Computed values

When MoNi4Pt3 [I4/mmm] is calculated with r2SCAN, the distance to the convex hull is 84 meV per atom, the cohesive energy (E_coh) is 5.27 eV atom⁻¹, the density of states at the Fermi level is 0.93 per eV per atom, the unenhanced Sommerfeld coefficient γ is 17.44 mJ/(mol K²), the density is 14.72 g/cc and the formation energy with SOC is -0.102 eV atom⁻¹. We ran r2SCAN on Mg2Au3 [I4/mmm, #139] and found that its distance to the convex hull is 0.0 meV per atom, its cohesive energy (E_coh) is 3.27 eV atom⁻¹, its density of states at the Fermi level is 0.25 per eV per atom, its unenhanced Sommerfeld coefficient γ is 2.90 mJ/(mol K²), its density is 12.14 g/cc and its formation energy with SOC is -0.537 eV atom⁻¹. When 1T-VS2 [P-3m1] (+1.2% uniaxial strain along [11-20]) is calculated with PBEsol+DMFT, the Sommerfeld coefficient is 10.704 mJ/(mol K²). When Y2CoSn3 [Cm, #8] is calculated with r2SCAN, the distance to the convex hull is 120 meV per atom, the cohesive energy (E_coh) is 4.28 eV atom⁻¹, the density of states at the Fermi level is 0.50 per eV per atom, the unenhanced Sommerfeld coefficient γ is 7.14 mJ/(mol K²), the density is 7.04 g/cc and the formation energy with SOC is -0.485 eV atom⁻¹. We ran PBEsol+DMFT on BaFePtP2 [F222, #22] (-4.5% uniaxial strain along [110]) and found that its Sommerfeld coefficient is 11.705 mJ/(mol K²). We ran r2SCAN on pavonite (AgBi3S5) and found that its vibrational contribution to the entropy at 50 K is 72.9 J/(mol K), its vibrational contribution to the entropy at 100 K is 159.3 J/(mol K), its vibrational contribution to the entropy at 200 K is 286.2 J/(mol K), its vibrational contribution to the entropy at 298 K is 369.0 J/(mol K), its vibrational contribution to the entropy at 600 K is 522.0 J/(mol K) and its vibrational contribution to the entropy at 1000 K is 635.4 J/(mol K). As measured, it has a standard entropy of 367.5 J/(mol K) (298 K, EMF). We ran r2SCAN on La3PdC [C2/m, #12] and found that its distance to the convex hull is 52 meV per atom, its cohesive energy (E_coh) is 5.12 eV atom⁻¹, its density of states at the Fermi level is 0.85 per eV per atom, its unenhanced Sommerfeld coefficient γ is 10.00 mJ/(mol K²) and its density is 6.69 g/cc. We ran r2SCAN on In3PAsSb [Cm, #8] and found that its wavenumber of the lowest-lying optical phonon at the Brillouin zone centre (negative if imaginary) is 47.20 cm-1, its average linear thermal expansion coefficient at 300 K is 5.018 ×10⁻⁶ K⁻¹, its Grüneisen parameter at 300 K is 0.628, its isobaric heat capacity at 300 K is 141.66 J/(mol K) and its third-law entropy at 298.15 K is 229.80 J/(mol K). We ran r2SCAN on CaLa8Y2 [C2/m, #12] and found that its cohesive energy (E_coh) is 3.76 eV atom⁻¹, its density of states at the Fermi level is 1.23 per eV per atom, its unenhanced Sommerfeld coefficient γ is 31.8 mJ/(mol K²) and its density is 5.32 g/cc. We ran PBEsol+DMFT on ZrNbMoN3 [P6322, #182] and found that its Sommerfeld coefficient is 4.626 mJ/(mol K²). We ran r2SCAN+rVV10 on La3BiN [Pm-3m] and found that its distance to the convex hull is 36 meV per atom, its cohesive energy (E_coh) is 5.19 eV atom⁻¹, its density of states at the Fermi level is 0.79 per eV per atom, its unenhanced Sommerfeld coefficient γ is 9.30 mJ/(mol K²), its density is 8.04 g/cc and its formation energy with SOC is -1.164 eV atom⁻¹. We ran r2SCAN on Y2RuAlC [P4/mmm, #123] and found that its distance to the convex hull is 95 meV per atom, its cohesive energy (E_coh) is 5.60 eV atom⁻¹, its density of states at the Fermi level is 0.45 per eV per atom, its unenhanced Sommerfeld coefficient γ is 5.30 mJ/(mol K²) and its density is 5.53 g/cc. When NbGe2 [Fddd] (spin-orbit: if heavy) is calculated with r2SCAN with the coupling to phonons, the Sommerfeld coefficient γ (r2SCAN, SOC-corrected where applicable) is 3.56 mJ/(mol K²). As measured, NbGe2 (P6222) has a Sommerfeld coefficient of 7.35 mJ/(mol K²) (by heat capacity, on a single crystal). We ran r2SCAN on NaNbB4 [P6/mmm] and found that its distance to the convex hull is 21 meV per atom, its cohesive energy (E_coh) is 5.80 eV atom⁻¹, its density of states at the Fermi level is 0.06 per eV per atom, its unenhanced Sommerfeld coefficient γ is 0.90 mJ/(mol K²) and its density is 4.27 g/cc. When MgHf2MnIr2Al2 [P-4m2, #115] is calculated with r2SCAN, the distance to the convex hull is 60 meV per atom, the cohesive energy (E_coh) is 5.59 eV atom⁻¹, the density of states at the Fermi level is 0.17 per eV per atom, the unenhanced Sommerfeld coefficient γ is 3.20 mJ/(mol K²), the density is 11.29 g/cc and the formation energy with SOC is -0.708 eV atom⁻¹. We ran PBEsol+DMFT on Ba2PtNiSe6 [Fm-3m, #225] and found that its Sommerfeld coefficient is 20.70 mJ/(mol K²). We ran r2SCAN on Sr2Au5Al [I4mm, #107] and found that its distance to the convex hull is 83 meV per atom, its cohesive energy (E_coh) is 3.68 eV atom⁻¹, its density of states at the Fermi level is 0.43 per eV per atom, its unenhanced Sommerfeld coefficient γ is 8.16 mJ/(mol K²), its density is 9.88 g/cc and its formation energy with SOC is -0.634 eV atom⁻¹. When Sc6Ni16Ge7 [Fm-3m, #225] is calculated with r2SCAN, quasi-harmonic to first order, at constant pressure, with the electrons' part, if any, the r2SCAN-calculated heat capacity Cp at 300 K is 699 J/(mol K). When Ca2RuCuO6 [R3, #146] is calculated with PBEsol+DMFT, the Sommerfeld coefficient is 54.93 mJ/(mol K²). We ran r2SCAN on Sc2NiOs3 [R-3m, #166] and found that its distance to the convex hull is 0.0 meV per atom, its cohesive energy (E_coh) is 6.62 eV atom⁻¹, its density of states at the Fermi level is 0.49 per eV per atom, its unenhanced Sommerfeld coefficient γ is 7.02 mJ/(mol K²), its density is 12.62 g/cc and its formation energy with SOC is -0.457 eV atom⁻¹. We ran PET-OMAD-S (machine-learned potential) on NbW3 [P4/mmm, #123] and found that its wavenumber of the lowest-lying optical phonon at the Brillouin zone centre (negative if imaginary) is 144.2 cm-1, its average linear thermal expansion coefficient at 300 K is 5.103 ×10⁻⁶ K⁻¹, its Grüneisen parameter at 300 K is 1.619, its isobaric heat capacity at 300 K is 95.20 J/(mol K) and its third-law entropy at 298.15 K is 130.92 J/(mol K). When Gd3Pd4Zn4 [Immm] is calculated with r2SCAN, harmonic, the r2SCAN ratio of the top to the bottom of the first phonon gap (1 if gapless) is 1, the E_ZPE (r2SCAN) is 21.3 meV per atom and the phonon entropy at 298 K calculated with r2SCAN is 471 J/(mol K). When NiSn2 [I4/mcm, #140] is calculated with PBEsol+DMFT, the Sommerfeld coefficient is 3.501 mJ/(mol K²). When MnAl2Ge [Cmcm, #63] is calculated with r2SCAN, quasi-harmonic to first order, at constant pressure, with the electrons' part, if any, the r2SCAN-calculated heat capacity Cp at 300 K is 92.8 J/(mol K). We ran PBEsol+DMFT on TiAl2 [I41/amd] (at 15 GPa) and found that its Sommerfeld coefficient is 2.322 mJ/(mol K²). When ScRhCuIn [F-43m, #216] is calculated with r2SCAN, the distance to the convex hull is 88 meV per atom, the cohesive energy (E_coh) is 4.51 eV atom⁻¹, the density of states at the Fermi level is 0.53 per eV per atom, the unenhanced Sommerfeld coefficient γ is 5.00 mJ/(mol K²) and the density is 8.25 g/cc. When Ca2ZnGa3 [Fmmm, #69] is calculated with r2SCAN, the distance to the convex hull is 19 meV per atom, the cohesive energy (E_coh) is 2.89 eV atom⁻¹, the density of states at the Fermi level is 0.33 per eV per atom, the unenhanced Sommerfeld coefficient γ is 4.68 mJ/(mol K²) and the density is 4.58 g/cc. When Ba2PdPtBi4 [Amm2] is calculated with r2SCAN+rVV10, the distance to the convex hull is 2 meV per atom, the cohesive energy (E_coh) is 3.91 eV atom⁻¹, the density of states at the Fermi level is 0.34 per eV per atom, the unenhanced Sommerfeld coefficient γ is 6.40 mJ/(mol K²), the density is 9.60 g/cc and the formation energy with SOC is -0.724 eV atom⁻¹. When Sc4FePd3 [P4/mmm, #123] is calculated with r2SCAN, the distance to the convex hull is 54 meV per atom, the cohesive energy (E_coh) is 4.80 eV atom⁻¹, the density of states at the Fermi level is 0.70 per eV per atom, the unenhanced Sommerfeld coefficient γ is 13.28 mJ/(mol K²) and the density is 6.59 g/cc. We ran r2SCAN, harmonic, at constant volume on Li2RhGa [F-43m, #216] and found that its r²SCAN-calculated harmonic lattice heat capacity C_v at 298 K is 86.0 J/(mol K). When Ag5Al3 [P1] is calculated with r2SCAN, the distance to the convex hull is 25 meV per atom, the cohesive energy (E_coh) is 3.17 eV atom⁻¹, the density of states at the Fermi level is 0.23 per eV per atom, the unenhanced Sommerfeld coefficient γ is 4.24 mJ/(mol K²) and the density is 7.85 g/cc. When Ba6PS2At3 [C2/m, #12] is calculated with r2SCAN+rVV10, the distance to the convex hull is 0.0 meV per atom, the density of states at the Fermi level is 0.45 per eV per atom, the unenhanced Sommerfeld coefficient γ is 12.8 mJ/(mol K²), the density is 5.53 g/cc and the formation energy with SOC is -1.781 eV atom⁻¹.